Calculated properties

TaMo11Ir4 (Immm), close pair
functional: optPBE-vdW
average DOS within approximately ±0.4 eV of the Fermi level: 1.062 states/eV per atom

La4Y4Sc (I4/mmm)
functional: r²SCAN
⟨V_Bader⟩(La): 36.8 Å^3
⟨V_Bader⟩(Y): 32.8 Å^3
⟨V_Bader⟩(Sc): 31.8 Å^3

Li2PdH2 (I4/mmm)
functional: r²SCAN
E_f: -0.46 eV atom⁻¹

FeNbTe3 (P21/m)
functional: r2SCAN+rVV10
elastic tensor component C44: 27.0 GPa
elastic tensor component C55: 19.9 GPa
elastic tensor component C66: 15.3 GPa
elastic tensor component C15: -3.9 GPa
elastic tensor component C25: -1.3 GPa
elastic tensor component C35: -18.2 GPa

ZrWO4 (I41/amd), at 300 K
functional: r2SCAN+U
κ_L along a in a single 100 nm grain: 10 W/m·K
b-axis lattice thermal conductivity of a single 100 nm grain: 10 W/m·K
intragranular κ_lat along the c axis (grain size 100 nm): 10 W/m·K

BiSn4Te5 (I4/m)
functional: r2SCAN+rVV10
reflectivity at 450 nm: 73 %
reflectivity at 550 nm: 74 %
reflectivity at 633 nm: 78 %
reflectivity at 650 nm: 77 %

La8CoNiRh2 (Cmmm)
functional: r²SCAN
width of the hyperbolic frequency range: 0.00 eV
mean interband ε″ (800–2500 nm): 33

CsNa2Pb2Br7 (I4/mmm)
functional: r2SCAN shifted to the HSE06 gap with spin–orbit coupling
calculated offset of the absorption onset above the band gap: 0.00 eV
optical absorption edge at 10 μm⁻¹ (direct transitions only): 2.63 eV
α at 589 nm (direct transitions only): 1.2 per μm
photovoltaic efficiency limit of a 0.5 μm film from direct optical transitions: 28.1 %

K2Ge(OH)6 (R-3)
functional: r2SCAN+rVV10
net magnetization: 0.00 Bohr magnetons per atom

HgScF5 (Immm)
functional: r2SCAN+rVV10
d_NN(Sc–F): 2.00 Å
d_NN(Hg–F): 2.12 Å

Sr3IrO6 (P21/c)
functional: r²SCAN
d_NN(Ir–O): 1.93 Å
d_NN(Sr–O): 2.41 Å

CsI2 (I4/mmm)
functional: r2SCAN+rVV10
E(VB) − E(VB−1): 0.10 eV

Im-3m Nb(110)/F-43m ZnS(110) interface
functional: r2SCAN+rVV10 with HSE06 band edges
remark: this method failed a lab check: a barrier's change between two metals on one substrate
E_c − E_F at the interface: 0.811 eV
E_F − E_v at the interface: 2.59 eV

I4/mcm TiSb2(101) on Fd-3m LuIr2(110)
functional: r2SCAN+rVV10
work of separation: 3.24 J m⁻²
d_min (film–substrate): 2.40 Å
contact potential difference Φ(TiSb2) − Φ(LuIr2): -0.32 eV

Ba3AlF9 (Pnma)
functional: r²SCAN
b-axis electron effective mass: 0.48 mₑ
m_e*[001]: 0.49 mₑ
electron mass parallel to the a-axis: 0.54 mₑ

CaCu4Sb2 (R-3m)
functional: r²SCAN
color coordinate L*: 75
a* (CIELAB colour): 0.00
b*: 3
C* (CIELAB color): 3

ordered Sr0.75Ca0.25Ag2 (C2), at 0.5 GPa
functional: r²SCAN
lattice parameter along the a axis: 8.944 Å
lattice parameter b: 8.191 Å
c: 8.964 Å
ρ_calc: 6.535 g/cm3
average nearest-neighbor distance ⟨d_NN⟩: 2.936 Å
shortest bond length from Ag to its first coordination sphere: 2.759 Å

wurtzite magnesium oxide, at 600 K
functional: r²SCAN
κ_L along a in a single 100 nm grain: 32 W/m·K
b-axis lattice thermal conductivity of a single 100 nm grain: 32 W/m·K
intragranular κ_lat along the c axis (grain size 100 nm): 44 W/m·K

InRhI6 (C2)
functional: r2SCAN+rVV10 shifted to the HSE06 gap
principal index of refraction at λ = 589 nm with vibration direction 36° from c: 2.82
index of refraction at 589 nm along a principal axis tilted 17° from a: 2.95
RI at 589 nm (along b): 2.95

CuNbO3 (P-1), (010) face, 13.5 Å film
functional: PBEsol
surface energy γ: 0.72 J m⁻²

MgMnRh2 (R-3m)
functional: PET-OMat-S (machine-learned potential)
E_f: -0.32 eV atom⁻¹

Sr3WO6 (R-3)
functional: r2SCAN with spin–orbit coupling
hole-band spin splitting: 0.00 meV
spin-splitting parameter α of the valence band: 0.00 eV Å
CB spin splitting: 0.00 meV
spin-splitting parameter α of the conduction band: 0.00 eV Å

strontium copper tungstate (C2/m)
functional: SevenNet-l3i5 (machine-learned potential)
remark: without LO-TO splitting
highest phonon wavenumber at q = 0 (without LO–TO splitting): 774 1/cm
measured: Sr2CuWO6 (I4/m): highest zone-centre phonon = 857 cm⁻¹ (polycrystal, 295 K, Raman)

Ta2Nb4CN5 (C2/m), (100) face, 16.9 Å film
functional: MS-B86bl
average DOS within approximately ±0.2 eV of the Fermi level: 0.325 states/eV per atom

bis(hydrazine)manganese(II) chloride (C2/m)
functional: r2SCAN+rVV10
rigidity modulus: 14.6 GPa
E-modulus: 37.5 GPa
negative ratio of transverse to axial strain: 0.28
ρ_calc: 2.19 g/cm3
bulk modulus B: 28.2 GPa
universal elastic anisotropy index: 0.63

Li3Ce2NpS6 (C2/m)
functional: r²SCAN
per-atom electron population of the occupied Ce(5d) states: 1.8
per-atom electron population of the occupied Ce(4f) states: 1.2
VBM-referenced center of mass of the occupied Ce 4f partial DOS: -0.31 eV
per-atom electron population of the occupied Np(6d) states: 1.9
per-atom electron population of the occupied Np(5f) states: 4.2
VBM-referenced center of mass of the occupied Np 5f partial DOS: -0.82 eV

SbO(AsO4) (P212121), antimony vacancy, in the growth that favours it most
functional: r2SCAN with HSE06 band edges
charge-state +3 formation energy (E_F at the VB maximum): 4.85 eV
charge-state +2 formation energy (E_F at the VB maximum): 5.51 eV
charge-state +1 formation energy (E_F at the VB maximum): 6.88 eV
charge-state -1 formation energy (E_F at the VB maximum): 11.51 eV
charge-state -2 formation energy (E_F at the VB maximum): 14.51 eV
charge-state -3 formation energy (E_F at the VB maximum): 17.67 eV

Cu3Ta2O8 (P-1)
functional: r²SCAN
rigidity modulus: 57 GPa
E-modulus: 149 GPa

ZrCu2Zn3 (P63/mmc)
functional: r²SCAN
intraband plasma frequency: 4.46 eV
Fermi-surface rms average of v_F: 5.46 ×10⁵ m/s
figure of merit ρ_0λ: 15.1 ×10⁻¹⁶ Ω m²
minimum unscreened plasma frequency: 3.71 eV
maximum plasma energy ħω_p: 4.79 eV
resistivity–mean free path product along the best axis: 13.1 ×10⁻¹⁶ Ω m²

Ta4W5Mo4 (C2/m)
functional: r²SCAN
intraband plasma frequency: 5.96 eV
Fermi-surface rms average of v_F: 7.13 ×10⁵ m/s
figure of merit ρ_0λ: 10.6 ×10⁻¹⁶ Ω m²
minimum unscreened plasma frequency: 5.58 eV
maximum plasma energy ħω_p: 6.32 eV
resistivity–mean free path product along the best axis: 9.52 ×10⁻¹⁶ Ω m²

Mg3CdO4 (Cmmm)
functional: AMSET (on r2SCAN's bands)
μ_e in the photodiode: 182.1 cm²/Vs
μ_p in the photodiode: 20.7 cm²/Vs

NaLiPbF6 (P-31c)
functional: r²SCAN
per-atom electron population of the occupied Pb(6s) states: 0.8
VBM-referenced center of mass of the occupied Pb 6s partial DOS: -5.48 eV
per-atom electron population of the occupied Pb(6p) states: 0.7
VBM-referenced center of mass of the occupied Pb 6p partial DOS: -2.34 eV
per-atom electron population of the occupied F(2p) states: 5.6
VBM-referenced center of mass of the occupied F 2p partial DOS: -0.91 eV